Simulation summary

AgCa2 (space group C2/m) / r2SCAN meta-GGA / E above hull: 18 meV/atom / atomization energy per atom: 2.56 eV/atom / density of states at the Fermi energy: 0.71 per eV per atom / Sommerfeld constant without mass enhancement: 5.04 mJ/(mol K²) / volumetric mass density: 3.25 g cm⁻³
PdTa (space group R-3m) / PBEsol+DMFT / electronic specific heat coefficient C_el/T: 4.622 mJ/(mol K²)
gahnite (zinc aluminate) (ZnAl2O4) / r2SCAN meta-GGA / mean atomic volume V_at (T = 300 K): 9.52 Å³/atom / crystal density (300 K): 4.57 g cm⁻³ / bulk modulus without zero-point or thermal effects: 213 GPa / bulk modulus of elasticity at 0 K: 206 GPa / bulk modulus of elasticity at 300 K: 205 GPa / C_p(300 K): 119.7 J/(mol K); vs experiment: volume 9.46 Å³/atom (diffraction), density 4.58 g/cm³ (spinel), bulk modulus 201.7 GPa, heat capacity 119.36 J/(mol K) (298 K)
InAsO4 (indium arsenate) (space group Cmcm) / DFT (PBEsol) / lowest optical phonon frequency at Γ (imaginary shown as negative): 85.03 1/cm / average high-frequency dielectric constant: 3.811 / mean coefficient of linear thermal expansion at T = 300 K: 6.898 10⁻⁶/K / macroscopic Grüneisen parameter at 300 K: 0.592 / C_p at 300 K: 111.78 J/(mol K) / absolute entropy at 298.15 K: 120.24 J/(mol K); vs experiment: InAsO4 (phase not stated): heat capacity 119.32 J/(mol K) (298 K)
BiSnIn (space group I4mm) / r²SCAN+rVV10 / E above hull: 154 meV/atom / atomization energy per atom: 2.76 eV/atom / density of states at the Fermi energy: 0.51 per eV per atom / Sommerfeld constant without mass enhancement: 3.57 mJ/(mol K²) / volumetric mass density: 8.77 g cm⁻³ / formation energy per atom including spin-orbit coupling: 0.129 eV/atom
Mn6PdFe2 (space group C2/m), (001) biaxial strain, ε = -0.8% / PBEsol+DMFT (remark: not the ground state) / electronic specific heat coefficient C_el/T: 82.062 mJ/(mol K²)
Ba3Te2S (space group P-3m1) / r²SCAN+rVV10 / phonon entropy at 50 K: 51.0 J/(mol K) / phonon entropy at 100 K: 124.8 J/(mol K) / phonon entropy at 200 K: 219.6 J/(mol K) / phonon entropy at 298 K: 277.2 J/(mol K) / phonon entropy at 600 K: 381.0 J/(mol K) / phonon entropy at 1000 K: 457.2 J/(mol K)
Sn2Rh3La (space group P6mm) / r2SCAN meta-GGA / E above hull: 0.0 meV/atom / atomization energy per atom: 5.22 eV/atom / density of states at the Fermi energy: 0.29 per eV per atom / Sommerfeld constant without mass enhancement: 4.14 mJ/(mol K²) / volumetric mass density: 9.33 g cm⁻³ / formation energy per atom including spin-orbit coupling: -0.759 eV/atom
BaSbI (space group Cmcm) / r²SCAN+rVV10 / E above hull: 73 meV/atom / atomization energy per atom: 3.62 eV/atom / density of states at the Fermi energy: 0.13 per eV per atom / Sommerfeld constant without mass enhancement: 0.90 mJ/(mol K²) / volumetric mass density: 5.25 g cm⁻³ / formation energy per atom including spin-orbit coupling: -1.456 eV/atom
BeCd2SeTe2 (space group Imm2) / DFT (PBEsol) / lowest optical phonon frequency at Γ (imaginary shown as negative): 32.99 1/cm / mean coefficient of linear thermal expansion at T = 300 K: 5.805 10⁻⁶/K / macroscopic Grüneisen parameter at 300 K: 0.622 / C_p at 300 K: 140.88 J/(mol K) / absolute entropy at 298.15 K: 240.48 J/(mol K)
amorphous C51H49 at 2.168 g/cm³ / r²SCAN+rVV10 (remark: a learned potential made the glass; the glass is under strong stress) / phonon contribution to the entropy at 300 K: 0.446 k_B per atom / zero-point vibrational energy: 251 meV/atom
SnGaNi (space group F-43m) / r2SCAN meta-GGA / lowest optical phonon frequency at Γ (imaginary shown as negative): 148.7 1/cm / mean coefficient of linear thermal expansion at T = 300 K: 14.07 10⁻⁶/K / macroscopic Grüneisen parameter at 300 K: 1.946 / C_p at 300 K: 73.83 J/(mol K) / absolute entropy at 298.15 K: 106.86 J/(mol K)
melt-quenched amorphous silicon aluminum oxynitride (Al/(Si+Al) = 0.44, N/(N+O) = 0.09) / r²SCAN+rVV10 (remark: a learned potential made the glass) / phonon contribution to the entropy at 300 K: 1.62 k_B per atom / zero-point vibrational energy: 99.6 meV/atom
Fe3Cd2Ge (space group R-3m) / PBEsol+DMFT / electronic specific heat coefficient C_el/T: 148.02 mJ/(mol K²)
RhIrO4 (space group Cmmm) / r2SCAN meta-GGA / E above hull: 0.0 meV/atom / atomization energy per atom: 4.97 eV/atom / density of states at the Fermi energy: 0.45 per eV per atom / Sommerfeld constant without mass enhancement: 6.36 mJ/(mol K²) / volumetric mass density: 9.46 g cm⁻³ / formation energy per atom including spin-orbit coupling: -1.001 eV/atom
RhNi2Se2 (space group P-1) / r2SCAN meta-GGA / E above hull: 142 meV/atom / atomization energy per atom: 4.16 eV/atom / density of states at the Fermi energy: 0.49 per eV per atom / Sommerfeld constant without mass enhancement: 5.80 mJ/(mol K²) / volumetric mass density: 8.40 g cm⁻³
Co7Ti (space group Fm-3m), (001) biaxial strain, ε = -2.25% / PBEsol+DMFT / electronic specific heat coefficient C_el/T: 45.488 mJ/(mol K²)
Ba2Mg2As2O (space group P63/mmc) / r²SCAN+rVV10 / isochoric molar heat capacity at 50 K: 53.2 J/(mol K) / isochoric molar heat capacity at 100 K: 102.9 J/(mol K) / isochoric molar heat capacity at 200 K: 144.9 J/(mol K) / isochoric molar heat capacity at 298 K: 159.6 J/(mol K) / isochoric molar heat capacity at 600 K: 170.1 J/(mol K) / isochoric molar heat capacity at 1000 K: 172.9 J/(mol K)
TaCo3 (space group R-3m) / PBEsol+DMFT / electronic specific heat coefficient C_el/T: 10.928 mJ/(mol K²)
FeCrSe2 (space group P-4m2) / PBEsol+DMFT (remark: not the ground state) / electronic specific heat coefficient C_el/T: 114.28 mJ/(mol K²)
Fe3CrNb2 (space group R-3m) / r2SCAN meta-GGA / E above hull: 46 meV/atom / atomization energy per atom: 5.04 eV/atom / density of states at the Fermi energy: 0.84 per eV per atom / Sommerfeld constant without mass enhancement: 11.82 mJ/(mol K²) / volumetric mass density: 8.26 g cm⁻³
BaSb2O4 (space group C2/m) / r²SCAN+rVV10 / phonon entropy at 50 K: 26.6 J/(mol K) / phonon entropy at 100 K: 67.9 J/(mol K) / phonon entropy at 200 K: 139.3 J/(mol K) / phonon entropy at 298 K: 192.5 J/(mol K) / phonon entropy at 600 K: 302.4 J/(mol K) / phonon entropy at 1000 K: 388.5 J/(mol K)
NiAs-type nickel bismuthide (NiBi) / r2SCAN meta-GGA / isochoric molar heat capacity at 50 K: 22.6 J/(mol K) / isochoric molar heat capacity at 100 K: 39.0 J/(mol K) / isochoric molar heat capacity at 200 K: 46.6 J/(mol K) / isochoric molar heat capacity at 298 K: 48.4 J/(mol K) / isochoric molar heat capacity at 600 K: 49.6 J/(mol K) / isochoric molar heat capacity at 1000 K: 49.8 J/(mol K)
Ru5MoY2B2 (space group P4/mbm) / r2SCAN meta-GGA / E above hull: 0.0 meV/atom / atomization energy per atom: 6.21 eV/atom / density of states at the Fermi energy: 0.52 per eV per atom / Sommerfeld constant without mass enhancement: 12.2 mJ/(mol K²) / volumetric mass density: 9.37 g cm⁻³
SnPd3Mg2 (space group P-3m1) / r2SCAN meta-GGA / E above hull: 0.0 meV/atom / atomization energy per atom: 3.86 eV/atom / density of states at the Fermi energy: 0.33 per eV per atom / Sommerfeld constant without mass enhancement: 4.68 mJ/(mol K²) / volumetric mass density: 8.22 g cm⁻³ / formation energy per atom including spin-orbit coupling: -0.689 eV/atom
Zn2Cu2Pd7 (space group C2/m) / r2SCAN meta-GGA / E above hull: 88 meV/atom / atomization energy per atom: 3.81 eV/atom / density of states at the Fermi energy: 0.40 per eV per atom / Sommerfeld constant without mass enhancement: 10.4 mJ/(mol K²) / volumetric mass density: 10.67 g cm⁻³
NbAs (niobium arsenide) (space group I41md) / PBEsol+DMFT at 600 K with a fixed double counting, paramagnetic / computed paramagnetic-phase band gap from dynamical mean-field theory: 0.0 eV / ratio of the DMFT effective mass to the band mass: 1.09 / DMFT electronic specific heat coefficient per formula unit: 0.4 mJ/(mol K²) / largest DMFT instantaneous on-site magnetic moment (z component): 1.73 Bohr magnetons / max. long-lived local moment m_z (DMFT, PM phase): 0.02 Bohr magnetons; vs experiment: band gap 0 eV (metallic, no gap), Sommerfeld coefficient 0.09 mJ/(mol K²) (below 7 K, by thermal relaxation calorimetry, on three single crystals together)
AlTa (space group Cmmm) / PET-OMAD-S (machine-learned potential) (remark: doubtful) / lowest optical phonon frequency at Γ (imaginary shown as negative): 225.0 1/cm / mean coefficient of linear thermal expansion at T = 300 K: 7.992 10⁻⁶/K / macroscopic Grüneisen parameter at 300 K: 1.652 / C_p at 300 K: 45.80 J/(mol K) / absolute entropy at 298.15 K: 56.60 J/(mol K); vs experiment: AlTa (phase not stated): linear thermal expansion coefficient 11.43 10⁻⁶/K
Ga3O4 (space group C2/m) / PET-MAD, harmonic, at constant volume, on a structure that the potential relaxed and DFT didn't / MLIP harmonic C_V(298 K): 130.2 J/(mol K)
GaAc (space group Cmcm) / r2SCAN meta-GGA / E above hull: 0.0 meV/atom / atomization energy per atom: 3.80 eV/atom / density of states at the Fermi energy: 0.53 per eV per atom / Sommerfeld constant without mass enhancement: 2.48 mJ/(mol K²) / volumetric mass density: 7.94 g cm⁻³ / formation energy per atom including spin-orbit coupling: -0.622 eV/atom
melt-quenched amorphous Se0.72Ge0.28 / r²SCAN+rVV10 (remark: a learned potential made the glass) / phonon contribution to the entropy at 300 K: 4.81 k_B per atom / zero-point vibrational energy: 28.5 meV/atom
RhNiCaAs2 (space group I-4m2) / r2SCAN meta-GGA / E above hull: 76 meV/atom / atomization energy per atom: 4.33 eV/atom / density of states at the Fermi energy: 0.75 per eV per atom / Sommerfeld constant without mass enhancement: 8.85 mJ/(mol K²) / volumetric mass density: 6.72 g cm⁻³